crystal & symmetry & system & method & remark & highest phonon wavenumber at q = 0 (without LO–TO splitting) [cm⁻¹] & experiment \\
\hline
BiIn$_{3}$S$_{2}$Te$_{4}$ & R3m & on the lattice of BiSc3S2Te4 & r²SCAN+D3(BJ) & without LO-TO splitting & 245 & - \\
Fe3As & Pm-3m & - & HSE06 & without LO-TO splitting & 283 & - \\
SnWO$_{4}$ & P2$_{1}$3 & - & r2SCAN & without LO-TO splitting & 972 & highest zone-centre phonon 955.8 cm⁻¹ (Raman and infrared spectroscopy) \\
Ga$_{3}$BN$_{3}$As & P3m1 & - & HSE06 & without LO-TO splitting & 904 & - \\
Ge3La2S6 & R3m & - & rVV10 & without LO-TO splitting & 274 & - \\
Sc$_{2}$Zr$_{2}$O$_{7}$ & C2/m & - & r2SCAN & without LO-TO splitting & 895 & - \\
ordered Sr$_{2}$Sn$_{0.5}$Ge$_{0.5}$O$_{4}$ & C2/m & - & rigid-ion Morse (force field) & without LO-TO splitting & 878 & - \\
CdTlF6 & P-1 & - & LDA & without LO-TO splitting & 453 & - \\
Ca$_{2}$La$_{2}$CuAgO$_{8}$ & Amm2 & - & MACE-MPA-0 (machine-learned potential) & without LO-TO splitting & 648 & - \\
Ca$_{4}$As$_{2}$Se & Fd-3m & - & r²SCAN+rVV10 & without LO-TO splitting & 259 & - \\
Ba$_{2}$HfTe$_{2}$S$_{2}$ & I4/mmm & - & r²SCAN+rVV10 & without LO-TO splitting & 320 & - \\
BiAlO$_{3}$ & R-3 & - & r²SCAN+rVV10 & without LO-TO splitting & 744 & - \\
KLiAgVTe$_{4}$ & I-4 & - & PET-MAD-S 1.6+D3(BJ) (machine-learned potential) & without LO-TO splitting & 312 & - \\
La$_{6}$TeO$_{12}$ & R-3 & - & r2SCAN & without LO-TO splitting & 657 & - \\
Cu3VSe4 & P-43m & - & r2SCAN & without LO-TO splitting & 350 & Cu3VSe4 (P-43m): highest zone-centre phonon 343.3 cm⁻¹ (nanostructure, Raman) \\
Ga2B2P3Sb & R3m & on the lattice of Al2B2P3Sb & PET-OMAD-S (machine-learned potential) & without LO-TO splitting & 724 & - \\
defect chalcopyrite CdGa$_{2}$Te$_{4}$ & - & - & r²SCAN+rVV10 & without LO-TO splitting & 217 & highest zone-centre phonon 234 cm⁻¹ (Raman scattering) \\
HgInSbSe & R3m & - & r2SCAN & without LO-TO splitting & 190 & - \\
BaSbAsO$_{6}$ & P312 & at 16 GPa & r2SCAN & without LO-TO splitting & 772 & - \\
CsCdBiBr$_{6}$ & P312 & - & r2SCAN & without LO-TO splitting & 160 & - \\
B1 GaN & - & - & r2SCAN & without LO-TO splitting & 264 & GaN (F-43m): highest zone-centre phonon 552 cm⁻¹ \\
NbVW$_{2}$ & P4/mmm & - & PBEsol & without LO-TO splitting & 321 & - \\
Zr$_{4}$PdSi$_{4}$ & C2/m & - & PET-OMat-S (machine-learned potential) & without LO-TO splitting & 406 & - \\
GaAl2B2N5 & Imm2 & at 2 GPa & PBEsol & without LO-TO splitting & 992 & - \\
AuAlSe2 & Ibam & - & r²SCAN+rVV10 & without LO-TO splitting & 426 & - \\
BaLaNi2Bi2 & P-3m1 & - & PBEsol & without LO-TO splitting & 189 & - \\
BiSc$_{2}$TaO$_{8}$ & Cmmm & - & r2SCAN & without LO-TO splitting & 796 & - \\
ordered ZnGe$_{0.5}$Si$_{0.5}$N$_{2}$ & I-4 & - & r2SCAN & without LO-TO splitting & 835 & - \\
antiperovskite Co$_{4}$N & - & - & SevenNet-l3i5 (machine-learned potential) & without LO-TO splitting & 459 & - \\
LaGa4Al & Cmcm & - & SevenNet-0 (machine-learned potential) & without LO-TO splitting & 277 & - \\
ordered In$_{0.75}$Ga$_{0.25}$Sb & R3m & - & PBEsol & without LO-TO splitting & 203 & - \\
BaNiAs & P-6m2 & - & PET-OMat-S (machine-learned potential) & without LO-TO splitting & 211 & - \\